1. Ni2MnIn (Fm-3m): r2SCAN magnetic moment 1.2 μB per atom; vs lab value: saturation moment per atom 1.028 μB (5 K, SQUID magnetometry)
2. A15 AuTi3: r2SCAN (remark: the magnetic order is undecided) magnetic moment 0.0 μB per atom
3. strontium fluoride iodide (Pnma, #62): r2SCAN magnetic moment 0.0 μB per atom
4. CuSc2C (P63/mmc, #194): PBE magnetic moment 0.0 μB per atom
5. Eu5As2Te (I4/mcm): PBE magnetic moment 4.6 μB per atom
6. zirconium tritelluride (P21/m, #11): LDA magnetic moment 0.0 μB per atom
7. AgLiO2 (Cm, #8): r2SCAN+rVV10 magnetic moment 0.0 μB per atom
8. InPd2BaF (P4/nmm, #129): r2SCAN+rVV10 magnetic moment 0.0 μB per atom
9. Zn3Se3·8H2O (Imm2, #44): r2SCAN+rVV10 magnetic moment 0.0 μB per atom
10. UOTe (P4/nmm): r2SCAN+rVV10 magnetic moment 0.7 μB per atom
11. Si5O(AsO4)6 (R-3): r2SCAN magnetic moment 0.0 μB per atom
12. Mg3CdZnTe5 (R3m): r2SCAN magnetic moment 0.0 μB per atom
13. potassium chlorite (Cmcm, #63): r2SCAN magnetic moment 0.0 μB per atom
14. InTlTeSe (Ima2, #46): rev-vdW-DF2 magnetic moment 0.0 μB per atom
15. ZnCaN (P4/nmm, #129): r2SCAN+rVV10 magnetic moment 0.0 μB per atom
16. CuGe2N3 (Cmc21): HSE06 magnetic moment 0.0 μB per atom
17. InCsS2 (I-42d, #122): r2SCAN magnetic moment 0.0 μB per atom
18. KTiCl3 (P63/mmc): r2SCAN+rVV10 magnetic moment 0.0 μB per atom
19. AuLaO2 (R-3m, #166): r2SCAN magnetic moment 0.0 μB per atom
20. InAu2Lu2 (P42/mnm, #136): r2SCAN magnetic moment 0.0 μB per atom
21. Ga2Br3Cl (Cm, #8): r2SCAN+D4 magnetic moment 0.0 μB per atom
22. CaCrF5 (C2/c): r2SCAN magnetic moment 0.0 μB per atom
23. Y3B4F2 (Immm): r2SCAN magnetic moment 0.0 μB per atom
24. tantalum diantimonide (C2/m, #12): PBE magnetic moment 0.0 μB per atom
25. La7Ir3 (P63mc): r2SCAN magnetic moment 0.0 μB per atom
26. HgCuRbTe2 (I-4m2, #119): HSEsol magnetic moment 0.0 μB per atom
27. In4Au4K (I4/m, #87): r2SCAN magnetic moment 0.0 μB per atom
28. LiSrAs (Pnma): r2SCAN+rVV10 magnetic moment 0.0 μB per atom
29. ZnMgSc6N2 (Fm-3m, #225): r2SCAN magnetic moment 0.0 μB per atom
30. ZnNaRbTe2 (Cmc21, #36): r2SCAN+rVV10 magnetic moment 0.0 μB per atom
31. SrBiTe (Pmn21): r2SCAN magnetic moment 0.0 μB per atom
32. La3Mg2In (P-3m1): r2SCAN magnetic moment 0.0 μB per atom